First-principles data

Calculations on the Al_Mg defect in magnesium boron nitride [P4/mmm] (1a site (0, 0, 0), most favorable growth conditions for the defect) with r2SCAN with HSE06 band edges yield a formation energy with Fermi level in mid gap of 0.07 eV. Calculations on m-lanthanum niobate with B3LYP yield a calculated least direct gap of 6.17 eV. As measured, it has a band gap of 4.35 eV (monoclinic fergusonite, powder, UV-vis diffuse reflectance). With r2SCAN, we obtain for Sc2Rh3Zn [P-3m1] a permittivity at 633 nm (ε1) of -3.4 and a permittivity at 633 nm (ε2) of 16. With r2SCAN+rVV10, we obtain for non-crystalline Hf24Al16.7O32N27.3 (remark: a learned potential made the glass) a Cahill-Pohl minimum thermal conductivity at 300 K of 1.0 W/(m K), a Cahill-Pohl minimum thermal conductivity at high temperature of 1.2 W/(m K), a longitudinal speed of sound of 5.39 km/s and a transverse speed of sound of 2.87 km/s. With HSE06, we obtain for Sc4ZrAg5(110) [P4/mmm] (9.5 Å thick) a work function of 3.66 eV. Calculations on interstitial H in MgGa2O4 [P4122] with HSE06 yield a transition level above valence band (+1/-1) of 4.39 eV and a transition level below conduction band (+1/-1) of 0.37 eV. With r2SCAN shifted to the HSE06 gap + spin-orbit coupling, we obtain for Sr2NpO5(OH) [P1] an onset of direct absorption at 1 per μm of 2.79 eV, a calculated onset above band gap of 0.04 eV, an onset of direct absorption at 10 per μm of 4.03 eV, a direct absorption at 589 nm of 0.00 per μm and an efficiency of an ideal solar cell 0.5 μm thick by direct absorption of 6.3 %. Calculations on Zr6Zn5Al [Immm] with r2SCAN yield a reflectance (450 nm) of 55 %, a reflectance (550 nm) of 58 %, a reflectance (633 nm) of 57 % and a reflectance (650 nm) of 56 %. Calculations on Mg2YPO6 [R3] with r2SCAN yield a formation energy of -2.88 eV/atom. With r2SCAN+rVV10, we obtain for 1T-hafnium ditelluride [P-3m1] a density of states within about 0.2 eV of the Fermi level of 0.158 states/eV per atom and a mean Fermi velocity of 3.653 10⁵ m/s. With r2SCAN, we obtain for GdZnGa [P63/mmc] a formation energy of -0.61 eV/atom. Calculations on the Sn_Zn defect in LN-type zinc metastannate (in the growth environment that most promotes this defect) with r2SCAN with HSE06 band edges (remark: further charges may be stable) yield a formation energy with Fermi level at valence band top (charge +2) of -5.33 eV and a formation energy with Fermi level at valence band top (charge +1) of -2.24 eV. Calculations on LiLa2ReO6 [P21/c] with r2SCAN yield a distance to the next valence band of its spin of 0.00 eV. With r2SCAN, we obtain for Zr4Ir7Ga6 [Im-3m] an elastic constant (C11) of 339 GPa, an elastic constant (C12) of 138 GPa and an elastic constant (C44) of 100 GPa. With HSE06, we obtain for β-NaFeO2-type lithium indium selenide a calculated least direct gap of 2.66 eV. As measured, it has a band gap of 2.86 eV. With r2SCAN, we obtain for Y2Pd3AuGe4 [P-4m2] a formation energy of -0.73 eV/atom.